Q: What does r2SCAN give for MgCu2Ga [P63/mmc]?
A: The shear modulus μ is 59.0 GPa, the tensile modulus is 147 GPa, the Poisson's coefficient ν is 0.25, the density is 6.26 g/cc, the B is 95.9 GPa and the Ranganathan–Ostoja-Starzewski anisotropy index is 0.10.

Task: estimate the r2SCAN result for orthorhombic Ti4NbZn3 [Pmmm].
Answer: shear modulus μ 53.2 GPa, tensile modulus 139 GPa, Poisson's coefficient ν 0.31, density 6.27 g/cc, B 120 GPa and Ranganathan–Ostoja-Starzewski anisotropy index 1.7

Task: estimate the r²SCAN+rVV10 result for orthorhombic ScTe2 [Immm].
Answer: shear modulus μ 29 GPa and tensile modulus 74 GPa

Task: estimate the r2SCAN result for CaAg2SiS4 [I222].
Answer: shear modulus μ 14.2 GPa, tensile modulus 38.8 GPa, Poisson's coefficient ν 0.37, density 4.03 g/cc, B 44.9 GPa and Ranganathan–Ostoja-Starzewski anisotropy index 0.81

Task: estimate the r2SCAN result for Sc2AgS [Cmcm].
Answer: shear modulus μ 34.8 GPa, tensile modulus 92.9 GPa, Poisson's coefficient ν 0.33, density 4.94 g/cc and B 93.6 GPa

Task: estimate the r2SCAN result for YCu3S3 [P-31m].
Answer: shear modulus μ 38.4 GPa, tensile modulus 100 GPa, Poisson's coefficient ν 0.31, density 5.12 g/cc, B 86.7 GPa and Ranganathan–Ostoja-Starzewski anisotropy index 0.62
When YCu3S3 (trigonal, P-3) is measured, the density is 4.9 g/cm³ (X-ray).

Task: estimate the r2SCAN result for orthorhombic CaY2S4 [Pnma].
Answer: shear modulus μ 32.6 GPa, tensile modulus 84.0 GPa, Poisson's coefficient ν 0.29, density 3.46 g/cc, B 66.3 GPa and Ranganathan–Ostoja-Starzewski anisotropy index 0.70
When CaY2S4 (Pnma) is measured, the density is 3.48 g/cm³ (Yb3S4 type, low-temperature modification, X-ray).

Q: What does r2SCAN give for tetragonal K2Mg5Sn3 [I4/mmm]?
A: The shear modulus μ is 11.4 GPa, the tensile modulus is 29.7 GPa, the Poisson's coefficient ν is 0.30, the density is 3.20 g/cc, the B is 24.9 GPa and the Ranganathan–Ostoja-Starzewski anisotropy index is 2.0.

Q: What does r2SCAN give for ScCrC2 [P63/mmc]?
A: The shear modulus μ is 140 GPa, the tensile modulus is 336 GPa, the Poisson's coefficient ν is 0.21, the density is 4.83 g/cc, the B is 190 GPa and the Ranganathan–Ostoja-Starzewski anisotropy index is 0.10.

Task: estimate the r2SCAN result for orthorhombic Sc3CuO [Cmcm].
Answer: shear modulus μ 55 GPa and tensile modulus 140 GPa

Task: estimate the r2SCAN result for NaY11Zr3TcO24 [P1].
Answer: shear modulus μ 58 GPa and tensile modulus 152 GPa

Task: estimate the r2SCAN result for GaHfSbO6 [P42nm].
Answer: shear modulus μ 107 GPa, tensile modulus 276 GPa, Poisson's coefficient ν 0.29, density 7.55 g/cc, B 213 GPa and Ranganathan–Ostoja-Starzewski anisotropy index 1.2

Q: What does r2SCAN give for La2MgSn [P4/mmm]?
A: The shear modulus μ is 24.2 GPa, the tensile modulus is 61.8 GPa, the Poisson's coefficient ν is 0.27, the density is 5.73 g/cc, the B is 44.8 GPa and the Ranganathan–Ostoja-Starzewski anisotropy index is 2.5.

Q: What does r2SCAN give for monoclinic Zr3Fe [C2/m]?
A: The shear modulus μ is 35.1 GPa, the tensile modulus is 94.1 GPa, the Poisson's coefficient ν is 0.34, the density is 6.77 g/cc, the B is 99.0 GPa and the Ranganathan–Ostoja-Starzewski anisotropy index is 0.21.

Q: What does r²SCAN+rVV10 give for CuHg2AlTe4 [I-4]?
A: The shear modulus μ is 19 GPa and the tensile modulus is 51 GPa.

Q: What does r2SCAN give for orthorhombic Mg5Pd6Si [Cmmm]?
A: The shear modulus μ is 31.6 GPa, the tensile modulus is 86.6 GPa, the Poisson's coefficient ν is 0.37, the density is 7.13 g/cc, the B is 110 GPa and the Ranganathan–Ostoja-Starzewski anisotropy index is 4.6.

Q: What does r²SCAN+U give for rhombohedral CaCo(CO3)2 [R-3]?
A: The shear modulus μ is 42.1 GPa, the tensile modulus is 111 GPa, the Poisson's coefficient ν is 0.32, the density is 3.39 g/cc, the B is 99.5 GPa and the Ranganathan–Ostoja-Starzewski anisotropy index is 1.6.

Q: What does r2SCAN give for cubic TaNb6Sn [Pm-3]?
A: The shear modulus μ is 78.9 GPa, the tensile modulus is 206 GPa, the Poisson's coefficient ν is 0.31, the density is 9.62 g/cc, the B is 178 GPa and the Ranganathan–Ostoja-Starzewski anisotropy index is 0.01.

Task: estimate the r2SCAN result for TiFe14Al [Cmmm].
Answer: shear modulus μ 76 GPa and tensile modulus 197 GPa

Task: estimate the r2SCAN result for tetragonal YAu8Zn4 [I4/mmm].
Answer: shear modulus μ 22.1 GPa, tensile modulus 62.2 GPa, Poisson's coefficient ν 0.41, density 14.2 g/cc, B 113 GPa and Ranganathan–Ostoja-Starzewski anisotropy index 1.4

Task: estimate the r2SCAN result for In2S3 [P21/m].
Answer: shear modulus μ 10.2 GPa, tensile modulus 27.3 GPa, Poisson's coefficient ν 0.34, density 4.26 g/cc, B 24.8 GPa and Ranganathan–Ostoja-Starzewski anisotropy index 15
In the lab, In2S3 (I41/amd) shows a bulk modulus of 57 GPa (powder, 300 K, synchrotron X-ray diffraction in a diamond anvil cell). In the lab, In2S3 (β, I41/amd) shows a density of 4.63 g/cm³ (300 K).

Q: What does r²SCAN+rVV10 give for CaMn(CO3)2 [R-3]?
A: The shear modulus μ is 39 GPa and the tensile modulus is 104 GPa.

Q: What does r2SCAN give for tetragonal Zr6MoPd [I4/mmm]?
A: The shear modulus μ is 42.1 GPa, the tensile modulus is 112 GPa, the Poisson's coefficient ν is 0.33, the density is 7.49 g/cc, the B is 111 GPa and the Ranganathan–Ostoja-Starzewski anisotropy index is 0.17.

Q: What does r²SCAN+rVV10 give for Rb2PdBrCl3 [Amm2]?
A: The shear modulus μ is 8.9 GPa, the tensile modulus is 22.2 GPa, the Poisson's coefficient ν is 0.25, the density is 3.40 g/cc, the B is 14.8 GPa and the Ranganathan–Ostoja-Starzewski anisotropy index is 0.23.

Q: What does r2SCAN give for orthorhombic ErPtGe [Pnma]?
A: The shear modulus μ is 60.6 GPa, the tensile modulus is 159 GPa, the Poisson's coefficient ν is 0.31, the density is 12.8 g/cc, the B is 136 GPa and the Ranganathan–Ostoja-Starzewski anisotropy index is 0.34.

Q: What does r2SCAN give for Sc2CuIn3 [Pmm2]?
A: The shear modulus μ is 40.5 GPa, the tensile modulus is 104 GPa, the Poisson's coefficient ν is 0.28, the density is 6.59 g/cc, the B is 76.7 GPa and the Ranganathan–Ostoja-Starzewski anisotropy index is 0.15.

Task: estimate the r2SCAN result for tetragonal V5CrRu4 [P4/mmm].
Answer: shear modulus μ 105 GPa, tensile modulus 271 GPa, Poisson's coefficient ν 0.29, density 8.92 g/cc, B 214 GPa and Ranganathan–Ostoja-Starzewski anisotropy index 0.05

Q: What does r2SCAN give for hexagonal LaTiGe3 [P63/mmc]?
A: The shear modulus μ is 68 GPa and the tensile modulus is 164 GPa.

Q: What does r2SCAN give for orthorhombic Sc3GaO [Cmcm]?
A: The shear modulus μ is 76.1 GPa, the tensile modulus is 185 GPa, the Poisson's coefficient ν is 0.21, the density is 4.40 g/cc, the B is 107 GPa and the Ranganathan–Ostoja-Starzewski anisotropy index is 0.11.

Q: What does PBEsol give for cubic PtSi2 [Fm-3m]?
A: The shear modulus μ is 21 GPa and the tensile modulus is 59 GPa.

Q: What does r2SCAN give for hexagonal Ti2CSb [P63/mmc]?
A: The shear modulus μ is 54 GPa and the tensile modulus is 143 GPa.

Q: What does r2SCAN give for tetragonal GaZrTe [P4/nmm]?
A: The shear modulus μ is 57.7 GPa, the tensile modulus is 142 GPa, the Poisson's coefficient ν is 0.23, the density is 7.26 g/cc, the B is 86.0 GPa and the Ranganathan–Ostoja-Starzewski anisotropy index is 0.63.